DFT-HSE06 gives Fe2InS2 (I4/mmm) a calculated Eg of 0.00 eV. DFT-HSE06 gives CsBiO(SO4) (P-1) a calculated Eg of 5.08 eV. DFT-HSE06 gives Cu2CdSnSTe3 (Cm) (at 0.5 GPa) a calculated Eg of 0.80 eV. DFT-PBEsol predicts that a (100)-oriented PrCu2Si2 surface (I4/mmm) (4.0 Å thick) has a calculated Eg of 0.00 eV. In the lab, bulk PrCu2Si2 (I4/mmm) shows a band gap of 0 eV (a metal, no gap). DFT-HSE06 predicts that NiH6I2 (C2/m) has a calculated Eg of 2.37 eV. r2SCAN+rVV10 gives Ni5AsTe2 (I4/mmm) a calculated Eg of 0.00 eV. DFT-r2SCAN predicts that Fe2RhAu (I4/mmm) has a calculated Eg of 0.00 eV. DFT-r2SCAN predicts that Nb3In6Si (P4bm) has a calculated Eg of 0.00 eV. DFT-HSE06 predicts that CuNiF4 (Cmmm) has a calculated Eg of 3.67 eV. DFT-r2SCAN predicts that ScCo2Zn4 (I4/mmm) has a calculated Eg of 0.00 eV. DFT (LDA) predicts that a (0001)-oriented TiMo4 surface (R-3m) (4.5 Å thick) has a calculated Eg of 0.00 eV. DFT-HSE06 gives Ca4Ru3SbO14 (R-3m) a calculated Eg of 0.86 eV. DFT-HSE06 predicts that LiBF4·H2O (Pnna) has a calculated Eg of 9.42 eV. DFT-HSE06 predicts that RbTlO (C2/m) has a calculated Eg of 1.96 eV. DFT-HSE06 gives ZnTe (zinc telluride) (F-43m) a calculated Eg of 2.24 eV. As measured, it has a band gap of 2.26 eV (bulk). DFT-r2SCAN predicts that AuGaS2 (I-42d) has a calculated Eg of 0.34 eV. DFT-HSE06 gives Pb3SnSe2Te2 (R3m) a calculated Eg of 0.59 eV. DFT-HSE06 predicts that Cs3Rb2AgP2 (P63/mmc) has a calculated Eg of 0.78 eV. DFT-HSE06 gives Be2GeSiAs4 (I-4) a calculated Eg of 1.26 eV. DFT-HSE06 predicts that K2PbZn2S4 (C2/m) has a calculated Eg of 2.34 eV. DFT-HSE06 predicts that MgCdSe2 (Pc) has a calculated Eg of 2.18 eV. DFT-r2SCAN gives InAl3As2Sb2 (Cm) a calculated Eg of 0.96 eV. DFT-HSE06 predicts that Cs2PdBr4 (cesium tetrabromopalladate(II)) (P4/mmm) has a calculated Eg of 2.82 eV. HISS predicts that In2Al2P3Sb (Amm2) has a calculated Eg of 1.62 eV. DFT-HSE06 predicts that MnSb2O6 (C2/m) has a calculated Eg of 0.06 eV. Measurements on MnSb2O6 (P321) find a band gap of 1.78 eV (nanostructure, photoacoustic spectroscopy). DFT-HSE06 predicts that RePtBe4 (F-43m) has a calculated Eg of 0.00 eV. DFT-HSE06 predicts that Rb2LiCl3 (Cmcm) has a calculated Eg of 6.58 eV. DFT-HSE06 predicts that MgSc2O4 (Cmc21) has a calculated Eg of 4.56 eV. LDA (VWN) gives HfZrS3Se (Cm) a calculated Eg of 0.67 eV. DFT-HSE06 predicts that La6Ge2TeSe3 (C2/m) has a calculated Eg of 0.00 eV. B1WC gives RbAlSbH (R3m) a calculated Eg of 2.63 eV. DFT-HSE06 predicts that Rh3In2Sb (Cmcm) has a calculated Eg of 0.00 eV.